First-principles data

## monoclinic CdZn2Se3 in Cc
r²SCAN+rVV10 and r²SCAN results
elastic modulus c11: 101 GPa
elastic modulus c12: 48.1 GPa
elastic modulus c13: 40.1 GPa
elastic modulus c22: 102 GPa
elastic modulus c23: 40.8 GPa
elastic modulus c33: 105 GPa

## hexagonal Y10Bi3Sb3 in P-62m
r²SCAN+rVV10 results
4d-projected local density of states at the Fermi level per eV per yttrium atom: 0.83
6s-projected local density of states at the Fermi level per eV per bismuth atom: 0.006
6p-projected local density of states at the Fermi level per eV per bismuth atom: 0.071
5s-projected local density of states at the Fermi level per eV per antimony atom: 0.006
5p-projected local density of states at the Fermi level per eV per antimony atom: 0.066

## hexagonal NiPdP in P-62m
r2SCAN meta-GGA results
intrinsic resistivity at 300 K: 42.0 μΩ cm

## NiPtCu in I4mm
r2SCAN meta-GGA results
Cu NQCC (absolute value): 1.21 MHz
frequency of the uppermost Cu NQR line: 0.604 MHz

## rhombohedral CuGeSbTe in R3m, +2.4% shear, axes [0001] and [11-20]
r2SCAN meta-GGA results
theoretical band-gap energy: 0.00 eV

## orthorhombic Sr7HfN6 in Pbcn
r2SCAN meta-GGA results
theoretical E_g (direct): 1.57 eV
theoretical band gap including spin-orbit coupling: 1.57 eV

## Be18Al3CrO24 in P-31m
HSE06, on the structure from r²SCAN+U results
high-frequency dielectric constant: 3.05

## orthorhombic Sr2Pt2Si5Ge in Amm2
HSEsol results
cell volume per atom: 18.3 A^3/atom

## orthorhombic YSc2Ni4Si4 in Immm
r2SCAN meta-GGA results
remark: metallic, and in good metals electrons carry most of the heat
K/μ: 1.44
longitudinal acoustic velocity: 7.17 km s⁻¹
transverse sound velocity: 4.30 km s⁻¹
Debye velocity: 4.76 km s⁻¹
Θ_D: 580 K
minimum lattice contribution to the thermal conductivity: 1.5 W/m·K

## Mn3Pt5 in P2/m, +0.5% biaxial strain in the (001) plane
r2SCAN meta-GGA results
net magnetic moment μ: 0.00 μB/atom

## tetragonal InTe (indium monotelluride) in P4/m
r²SCAN+rVV10 results
smallest indium–indium separation d_min: 2.77 Å
In–Te nearest-neighbor distance: 2.82 Å

## Pd7CuAs2 in I4/mmm
r2SCAN meta-GGA results
ε_2 at 0.5 eV excluding the intraband (Drude) term: 75
ε_2 at 0.75 eV excluding the intraband (Drude) term: 40
ε_2 at 1 eV excluding the intraband (Drude) term: 33
ε_2 at 1.25 eV excluding the intraband (Drude) term: 25
ε_2 at 1.5 eV excluding the intraband (Drude) term: 17
ε_2 at 2 eV excluding the intraband (Drude) term: 15

## monoclinic SrNi2(AsO4)2·2H2O in C2/m
HSE06 hybrid DFT results
theoretical E_g (direct): 5.01 eV

## triclinic Cs2Se2O7 in P1
r2SCAN meta-GGA results
cell volume per atom: 22.7 A^3/atom

## orthorhombic InS (indium monosulfide) in Pnnm
r2SCAN meta-GGA results
theoretical band-gap energy: 1.78 eV
experiment: band gap 1.9 eV (single crystal, 300 K, optical measurements)

## monoclinic RbDyP2O7 in P21/c
r2SCAN meta-GGA results
G: 24 GPa
Young's modulus (Y): 59 GPa

## CsZr2(PO4)3 in R-3c
r2SCAN meta-GGA results
Zr NQCC (absolute value): 13.7 MHz
frequency of the uppermost Zr NQR line: 4.11 MHz
electric field gradient (EFG) V_zz at phosphorus nuclei: -0.78 ×10²¹ V/m²
EFG asymmetry (P): 0.62

## orthorhombic ZrSnTe4 in Imma, point defect V_Te⁰ (next to 2 Sn and 1 Zr), cell size N_atoms = 24
DFT-LDA results
mean density of states in a window of roughly ±0.4 eV centred on E_F: 0.459 states/eV per atom

## TaW4Ru in P-3m1
HSE06 hybrid DFT results
cell volume per atom: 15.7 A^3/atom

## orthorhombic CaPtAl3 in Pnma
r2SCAN meta-GGA results
average Bader volume of Ca: 14.6 Å3
average Bader volume of Pt: 39.0 Å3
average Bader volume of Al: 14.4 Å3

## orthorhombic CsMnO4 (cesium permanganate) in Pnma
r2SCAN meta-GGA results
mean polar LO phonon energy: 17 meV

## orthorhombic LaNiIrAl5 in Imm2
r2SCAN meta-GGA results
ε_2 at 3 eV excluding the intraband (Drude) term: 13
ε_2 at 5 eV excluding the intraband (Drude) term: 9.1

## BiSnSbO6 in P-31c, at 300 K
r2SCAN meta-GGA results
lattice thermal conductivity κ_L of an individual 100 nm crystallite along the a axis: 4.6 W/m·K
intragranular κ_lat along the b axis (grain size 100 nm): 4.6 W/m·K
c-axis lattice thermal conductivity of a single 100 nm grain: 3.7 W/m·K

## LaNi/a-HfO2 gate stack
r2SCAN meta-GGA results
remark: a learned potential made the glass
work function Φ of the detached electrode: 2.67 eV
work of adhesion W_ad for rigid separation: 2.67 J/m²

## tetragonal LiTb2CuO2Se2 in P-4m2
r²SCAN shifted to the HSE06 gap results
long-wavelength refractive index: 2.43
high-frequency dielectric constant: 5.90
index of refraction n for 589 nm light: 2.56
long-wavelength refractive-index anisotropy: 0.095
birefringence Δn at 589 nm: 0.128
Abbe number V_d: 14

## monoclinic Pd3Au2Sb2 in C2/m
r2SCAN meta-GGA results
ε_2 at 0.5 eV excluding the intraband (Drude) term: 45
ε_2 at 0.75 eV excluding the intraband (Drude) term: 39
ε_2 at 1 eV excluding the intraband (Drude) term: 31
ε_2 at 1.25 eV excluding the intraband (Drude) term: 26
ε_2 at 1.5 eV excluding the intraband (Drude) term: 25
ε_2 at 2 eV excluding the intraband (Drude) term: 17

## tetragonal RbGa(NH2)4 in P4/n
HSE06 hybrid DFT results
theoretical band-gap energy: 4.97 eV

## orthorhombic ScNbCo2Bi2 in Pmn21
r²SCAN + SOC results
remark: The undoped crystal's own electrons and holes change the coefficient by 10 μV/K or more up to 10¹⁹ per cm³ at 900 K, and the second set's often at heavier doping and lower temperature too. Those values hang on the gap, and on giving electrons and holes the same relaxation time. HSE06 gives these bands a gap of 1.01 eV
intrinsic Seebeck coefficient at 600 K: 44 μV/K
intrinsic Seebeck coefficient at 900 K: -56 μV/K

## monoclinic Sn4Se3S in Pm
r²SCAN and r²SCAN+rVV10 results
remark: signs depend on the cell's orientation
lattice contribution to the linear electro-optic coefficient r33: 3.78 pm/V
lattice contribution to the linear electro-optic coefficient r11: -1.35 pm/V
lattice contribution to the linear electro-optic coefficient r62: -1.11 pm/V
lattice contribution to the linear electro-optic coefficient r13: 0.83 pm/V
lattice contribution to the linear electro-optic coefficient r21: -0.97 pm/V
lattice contribution to the linear electro-optic coefficient r31: 0.60 pm/V

## orthorhombic Sr2CuHfSe5 in Cmc21
r²SCAN+rVV10 results
intraband plasma frequency: 1.70 eV
Fermi-surface rms average of v_F: 2.66 ×10⁵ m/s
ρ_0 × λ: 47.5 ×10⁻¹⁶ Ω m²
plasma frequency along the direction where it is lowest: 0.64 eV
ħω_p (max): 2.39 eV
best-axis ρλ: 25.9 ×10⁻¹⁶ Ω m²

## orthorhombic CaIrGaSn in Amm2
r2SCAN meta-GGA results
DOS at E_F with SOC: 0.38 per eV per atom

## rhombohedral Ba3Pt8Sn in R3m
r2SCAN meta-GGA results
R(450 nm): 50 %
R(550 nm): 52 %
R(633 nm): 51 %
R(650 nm): 51 %